With r²SCAN, we obtain for Ga2 Sr3 [P4/mbm] a closest Ga–Ga contact distance of 2.48 Å and a shortest Sr–Ga distance of 3.42 Å.

With r2SCAN+U, we obtain for Ca2 Fe1 O6 Sb1 [P2₁/m] a single-crystal elastic constant C11 of 262 GPa, a single-crystal elastic constant C12 of 107 GPa, a single-crystal elastic constant C13 of 112 GPa, a single-crystal elastic constant C22 of 301 GPa, a single-crystal elastic constant C23 of 109 GPa and a single-crystal elastic constant C33 of 278 GPa.

With r²SCAN, we obtain for Co2 Cu1 Ni3 [P4/mmm] a ⟨q_Bader⟩(Co) of 0.16 e, a ⟨q_Bader⟩(Ni) of -0.11 e and a ⟨q_Bader⟩(Cu) of 0.01 e.

With the study of doping limits (r2SCAN, against HSE06's band edges), we obtain for Mg1 N2 Zr1 [R3̄m] a VBM-referenced Fermi energy at the hole-doping limit of 1.39 eV and an n-type pinning energy below the CBM of -0.19 eV.

Calculations on Cd1 Mg1 Y6 Zn4 [P4/mmm] with MACE-MPA-0 (machine-learned potential) (remark: without LO-TO splitting) yield a highest-frequency Γ mode without LO–TO splitting of 200 1/cm.

As measured, AlF3 (R-3c) has a band gap of 11.0 eV (approximate value). With HSE06, we obtain for α-AlF3 [R-3c] a calculated minimum direct energy gap of 10.52 eV and a calculated band gap in the presence of spin-orbit coupling of 10.51 eV.

Calculations on lithium at the calcium position (LiCa) in Ca3 Mg1 O4 [Cmmm] (Wyckoff site 2a, x = 0, y = 0, z = 0) with r2SCAN with HSE06 band edges yield a number of unpaired spins in charge state +1 of 0.00, a number of unpaired spins in charge state 0 of 1 and a number of unpaired spins in charge state -1 of 0.00.

With TASK, we obtain for SrO [Pm-3m] (at 15 GPa) a hole eff. mass (directional harmonic avg.) of 0.890 mₑ.

With r²SCAN, we obtain for Ag1 Ga2 Zn1 [C2/c] a density of states at the Fermi level of 0.26 per eV per atom.

With r²SCAN, we obtain for Pd3 Ta1 Ti2 [Cmmm] (remark: metallic, and in good metals electrons carry most of the heat) a bulk modulus divided by modulus of rigidity of 2.78, a longitudinal sound velocity of 5.01 km s⁻¹, a transverse sound velocity of 2.47 km s⁻¹, an average sound velocity of 2.77 km s⁻¹, a TD of 330 K and an amorphous limit of the lattice thermal conductivity of 0.89 W/m·K.

Calculations on Ag1 Mg1 O2 [Cmmm] with SG4 yield a V/N of 11.0 Å³/atom.

Measurements on In1 S2 Tl1 (layered, C2/c) find a smallest direct gap of 2.58 eV (10 K, absorption and reflection spectroscopy). With HSE06, we obtain for In1 S2 Tl1 [R3m] a calculated lowest direct band-gap energy E_dir of 1.980 eV.

Calculations on In1 La2 Pd2 [P4/mbm] with r²SCAN yield a Drude plasma energy ħΩ_p of 3.40 eV, an RMS Fermi velocity of 4.04 ×10⁵ m/s, a ρλ of 18.7 ×10⁻¹⁶ Ω m², a ħω_p,min of 3.24 eV, a largest principal value of ωp of 3.69 eV and a resistivity–mean free path product along the best axis of 17.5 ×10⁻¹⁶ Ω m².

Calculations on a dilute O solute on N's site in Hf2TiN2 [C2/m] with r²SCAN (remark: with a chemical potential of -3.84 eV for the replaced atom) yield a solution energy E_sol (elemental solute reference) of -5.15 eV.

With r²SCAN, we obtain for Ga1 Sr1 [P1̄] a single-crystal elastic constant C45 of -0.7 GPa, a single-crystal elastic constant C46 of -6.1 GPa and a single-crystal elastic constant C56 of 8.2 GPa.

With r²SCAN, we obtain for CaMnCuGe2 [I-4m2] a net magnetic moment μ of 0.00 μB per atom.

Calculations on CuCo2(AsO4)2 [P-1] with r2SCAN+U yield a single-crystal elastic constant C45 of -7.9 GPa, a single-crystal elastic constant C46 of 7.2 GPa and a single-crystal elastic constant C56 of -6.6 GPa.

With r2SCAN shifted to the HSE06 gap, we obtain for Br1 F2 K1 O2 [Cmcm] an E_onset (direct absorption, α = 1/μm) of 6.11 eV, a calculated absorption edge offset above Eg of 0.14 eV, an E_onset (direct absorption, α = 10/μm) of 6.15 eV, an α_direct at λ = 589 nm of 0.00 per μm and an ideal solar cell efficiency for a 0.5 μm thick absorber with direct absorption only of 0.0 %.

With r²SCAN, we obtain for PbSb2O6-type SrSb₂O₆ [P3̄1m] an average Bader volume per Sr atom of 17.9 Å^3, an average Bader volume per Sb atom of 9.1 Å^3 and an average Bader volume per O atom of 15.8 Å^3.

Calculations on C₄H₆N₄O₃S₂ [P1̄] with HSE06+D3 yield a maximum distance from H to its first-shell neighbors of 1.094 Å.

In experiments on Pt1 Te1 (R-3m), the highest zone-centre phonon is 185.1 cm⁻¹ (film, Raman). Calculations on Pt1 Te1 [R3̄m] (uniaxial strain ε = +2.4% along [11̄00]) with rVV10 (remark: without LO-TO splitting) yield a highest-frequency Γ mode without LO–TO splitting of 161 1/cm.

Calculations on Ag1 Ni4 Sn1 [F4̄3m] with r²SCAN yield a V/N of 13.1 Å³/atom.

With HSE06, we obtain for Mo1 Ta4 Ti1 [C2/m] a softest optical mode frequency at q = 0 (negative if unstable) of 105.3 1/cm.

With r2SCAN+rVV10, we obtain for Cs2 Se2 Sn1 Te1 [C2/m] a calculated bandgap energy of 1.98 eV.

Calculations on Br1 Ca1 H1 O1 [C2/m] with r2SCAN+rVV10 shifted to the HSE06 gap yield an E_onset (direct absorption, α = 1/μm) of 6.02 eV, a calculated absorption edge offset above Eg of 0.06 eV, an E_onset (direct absorption, α = 10/μm) of 6.80 eV, an α_direct at λ = 589 nm of 0.00 per μm and an ideal solar cell efficiency for a 0.5 μm thick absorber with direct absorption only of 0.0 %.

With r²SCAN, we obtain for Rb2KHoF6 [P21/c] (remark: 4f levels left out) an E_above_hull of 0.0 meV/atom and a ρ of 4.14 g/cm3.

With r2SCAN+U, we obtain for Ag1 F4 Mn1 [P2₁/c] an average vibrational frequency of the silver atoms of 77 1/cm, an average vibrational frequency of the manganese atoms of 292 1/cm and an average vibrational frequency of the fluorine atoms of 276 1/cm.

Calculations on Ru(0001) on top of rhombohedral perovskite-structured LaAlO₃(101̄0) with r2SCAN+rVV10 (remark: this method failed a lab check: a work of adhesion's change between two substrates) yield a work of separation of 1.15 J/m², a metal–substrate work of adhesion Wa (not exceeding 2σ_metal) of 1.15 J/m² and an equilibrium wetting angle θeq of 130 degrees.

With r²SCAN, we obtain for the (010) facet of rankinite (Ca₃Si₂O₇) (Ca termination above Ca, Ca and 3 O, from the bulk band edges) a surface ionization potential (IP) of 5.36 eV.

Calculations on GaAl2SI5 [P-1] with r²SCAN yield a V/N of 44.4 Å³/atom.

Calculations on Al2 O7 Sb2 Sr1 [R32] with r²SCAN yield a shear modulus μ of 27.5 GPa, a Young modulus of 72.2 GPa, a Poisson ratio of 0.31, a ρ of 4.26 g/cm3, a B of 63.1 GPa and an AU of 0.96.

Calculations on Cmc21 Si2N2O(110) on Pmc21 ScAlN2(010) [wurtzite (10-10)] with r2SCAN+rVV10 with HSE06 band edges yield a valence band offset Ev(Si₂N₂O) − Ev(ScAlN₂) of -0.35 eV and a conduction band offset Ec(Si₂N₂O) − Ec(ScAlN₂) of 2.09 eV.